In2AlGaTe4 (P1) was studied in PBEsol, where its volume equals 29.7 Å³/atom.

ScCrPd4Ga2 (P4/mmm) was studied in r2SCAN, where its bulk modulus equals 147 GPa.

A configurationally random alloy of Ba5Nb1.5Ta2.5O15 (P-3m1) was studied in r2SCAN, where its formation energy equals -3.28 eV/atom.

LiSc2Mg8 (C2/m) was studied in r2SCAN, where its density equals 1.96 g/cm³, its energy above competing phases equals 26 meV/atom, its cohesive energy equals 2.13 eV/atom and its states at Fermi level equals 0.60 per eV per atom.

Ti3MnFe2 (P4/mmm) was studied in PET-OMat-S (machine-learned potential), where its elastic constant C44 equals 62.95 GPa, its Poisson's ratio (Hill average) equals 0.301, its longitudinal speed of sound in a polycrystal equals 6.603 km/s, its transverse speed of sound in a polycrystal equals 3.524 km/s and its elastic Debye temperature equals 498.6 K.

NiCu6Ga (I4/mmm) was studied in r2SCAN, where its states at the Fermi level per eV per atom of its element (Ni 3d) equals 0.49, its states at the Fermi level per eV per atom of its element (Cu 3d) equals 0.11, its states at the Fermi level per eV per atom of its element (Ga 4s) equals 0.12 and its states at the Fermi level per eV per atom of its element (Ga 4p) equals 0.32.

Sb2TeSe2 (Pnma) was studied in r2SCAN+rVV10 shifted to the HSE06 gap, where its theoretical onset above band gap equals 0.19 eV, its onset of direct absorption at 10 per μm equals 0.74 eV, its direct absorption at 589 nm equals 48 per μm and its efficiency of an ideal solar cell 0.5 μm thick by direct absorption equals 7.6 %.

Within r2SCAN+rVV10, C15H14N2OSe (P-1) is found to have a hole mass (at 14° from the normal to the ab plane) of 4.1 m_e, a hole mass (at 15° from a) of 10 m_e and a hole mass (at 8° from b) of 22 m_e.

Within r2SCAN, the (0 1 0) V3GeC surface (Cmcm) (Ge termination above Ge and, on the other side, 2 V termination above V) is found to have a mean surface energy of 2.49 J/m² and a mean tensile surface stress averaged over directions of 2.2 N/m.

perovskite mercury titanate (R-3c) was studied in DD-RSH-CAM with spin-orbit coupling, where its theoretical band gap equals 3.04 eV.

Within r2SCAN+rVV10, ZnO(10-10) grown on CaWO4(101) is found to have a work of separation of 1.06 J/m², a shortest distance across of 1.98 Å and an interface dipole of 1.32 eV.

Sr4N2HBr (R-3m) (at 300 kelvin) was studied in r2SCAN, where its median free path (heat carriers) equals 16 nm, its median speed (heat carriers) equals 2.2 km/s and its median lifetime (heat carriers) equals 7.6 ps.

Within r2SCAN, α-lithium nitride is found to have a volume of 10.9 Å³/atom. Experiment gives Li3N (P6/mmm) a volume of 11.36 Å³/atom (diffraction).

MgHfF6 (R-3) (on the lattice of MgTiF6) was studied in HSE06, where its lowest optical phonon at the zone centre (negative if imaginary) equals 76.47 cm⁻¹.

Within r2SCAN, Sr2MnTeO6 (I4/m) is found to have a mean spins with what they induce (Mn) of 4.94 μB.

Within SevenNet-0 (machine-learned potential), MgV2Ir3 (P4/mmm) is found to have a volume of 14.6 Å³/atom.